Crystal  Space group  measured  Functional  Remark  Formation energy per atom [eV/atom]
Tl3InO6  R-3  -  r2SCAN  -  -1.03
SnSb2Se3S  No. 11  -  r²SCAN+rVV10  -  -0.34
Li2MgSnSe4  No. 82  -  r²SCAN+rVV10  -  -1.09
hexagonal GaN  -  formation enthalpy -160 kJ/mol (298 K, thermochemical tables)  PET-OMat (a learned potential that was trained on PBE), at its own relaxed structure and not DFT's  -  -0.46
Zr2Sn3S4Se6  No. 156  -  BEEF-vdW  -  -0.80
Rh2MnGa  No. 123  -  r2SCAN  -  -0.66
KNaHg2Br6  No. 148  -  r²SCAN+rVV10  -  -1.03
Pd2SnS6  C2/m  -  rev-vdW-DF2  -  -0.40
CsAlP2Se4S3  No. 5  -  r²SCAN+rVV10  -  -0.66
V5AlC2  Immm  -  BEEF-vdW  doubtful: it includes the strain energy of another functional's geometry  -0.39
BaSbF7  No. 14  -  r2SCAN  -  -3.07
Ba3Ni  No. 63  -  r²SCAN+rVV10  -  0.11
MgScCuPt  No. 99  -  LDA  -  -0.63
Ba4Mo2TcO12  No. 166  -  r²SCAN+U  -  -2.57
Hf3C2  R-3m  -  r2SCAN  -  -0.94
TaCo2  No. 65  -  PET-OMat-S (machine-learned potential)  -  -0.22